Calculated properties

hybrid DFT (HSE06) run on MnMgF6 [R-3, No. 148] finished: calculated least direct gap = 5.21 eV
hybrid DFT (HSE06) run on strontium monoxide [P63/mmc, No. 194] finished: calculated least direct gap = 4.53 eV [expt.: SrO (Fm-3m): smallest direct gap = 5.79 eV (at X, at an unstated temperature, by optical measurements, on a single crystal)]
hybrid DFT (HSE06) run on AlNaS2 [R-3m, No. 166] finished: calculated least direct gap = 4.12 eV
HSEsol run on AlCsPoTe [I212121, No. 24] finished: calculated least direct gap = 2.40 eV, density = 5.17 g/cm³, energy above competing phases = 59 meV/atom
HSEsol run on BaAg2SnSe4 [I222] finished: calculated least direct gap = 1.11 eV, density = 5.95 g/cm³, energy above competing phases = -33 meV/atom [expt.: density = 5.88 g/cm³ (orthorhombic, calculated from X-ray cell)]
hybrid DFT (HSE06) run on BaTl2I4 [Cmmm, No. 65] finished: calculated least direct gap = 3.11 eV
PBE0 run on BaPb2F6 [P3] finished: calculated least direct gap = 6.08 eV, calculated band gap with spin-orbit coupling = 5.54 eV, density = 7.34 g/cm³, energy above competing phases = 42 meV/atom
r²SCANh run on La3CuGeS7 [P63] finished: calculated least direct gap = 2.88 eV, density = 4.70 g/cm³, energy above competing phases = -60 meV/atom [expt.: band gap = 2.57 eV (hexagonal, approximate)]